Calculated properties

Calculations on InAl2N3 [P3m1] (+3% biaxial strain in the (0001) plane, other dimensions held) with DFT-HSE06 yield a calculated direct band gap of 2.262 eV. Calculations on rhombohedral AlH3 [R-3c] (+0.75% equibiaxial strain in (0001)) with HSE06@PBE yield a calculated direct band gap of 3.751 eV. In the lab, unstrained AlH3 (R-3c) shows an optical gap of 3.72 eV (powder, UV-vis diffuse reflectance absorption edge). Calculations on LiI [Fm-3m] (+1.5% biaxial strain in the (001) plane) with GW (G0W0 from PBE) yield a calculated direct band gap of 5.987 eV. Experiment gives unstrained LiI (Fm-3m) a band gap of 5.9 eV. With HSE06@PBE, we obtain for 3C-SiC [F-43m] (-3.6% biaxial strain in the (001) plane, other dimensions held) a calculated direct band gap of 5.817 eV. In experiments on unstrained SiC (cubic, F-43m), the smallest direct gap is 6.0 eV (300 K). Calculations on the (11-20) surface plane of rhombohedral Al4P2AsSb [R3m] (10.0 Å thick layer) with HSEsol yield a calculated direct band gap of 1.320 eV. Calculations on zinc-blende BP (-3% uniaxial deformation along [111], cell otherwise fixed) with DFT-HSE06 yield a calculated direct band gap of 4.062 eV. Experimentally, BP (F-43m) has a smallest direct gap of 4.25 eV (film, photo- and electroreflectance). Calculations on anti-CdCl2-type Cs2O [R-3m] (at 1.5 GPa) with HSE06@PBE yield a calculated direct band gap of 3.651 eV. In experiments on Cs2O (R-3m) at ambient pressure, the smallest direct gap is 2.2 eV (powder, 4.2 K, optical absorption). Calculations on ZrGe2SiO8 [Pmmm] with PBE0@PBE yield a calculated direct band gap of 3.850 eV. Calculations on rhombohedral Sr2Zr7O16 [R-3] with DFT-PBEsol yield a calculated direct band gap of 4.195 eV. Calculations on MoSi2-type OsAl2 (-1% equibiaxial strain in (110)) with HSE06@PBE yield a calculated direct band gap of 2.036 eV. Calculations on zinc-blende BeSe [F-43m] (+2.4% uniaxial deformation along [110], cell otherwise fixed) with B3LYP yield a calculated direct band gap of 5.766 eV. Experimentally, unstrained BeSe (zincblende, F-43m) has a smallest direct gap of 5.5 eV (direct gap at zone centre). With HSE06@PBE, we obtain for monoclinic GeC3O8 [C2] (+4.5% biaxial (001) strain at constant perpendicular cell length) a calculated direct band gap of 6.323 eV. With GW (G0W0 from LDA), we obtain for hexagonal Cs2S [P63/mmc] a calculated direct band gap of 3.940 eV. With DFT-r2SCAN, we obtain for stishovite (SiO2) [P42/mnm] (under 2 GPa pressure) a calculated direct band gap of 6.603 eV. Experimentally, SiO2 (P42/mnm) at ambient pressure has an optical gap of 8.75 eV (single crystal, 290 K, optical absorption threshold). Calculations on tetragonal Ag2AlInTe4 [I-4] with rSCAN yield a calculated direct band gap of 1.024 eV. With HSE06@PBE, we obtain for α-LiAlO2 [R-3m] a calculated direct band gap of 8.402 eV.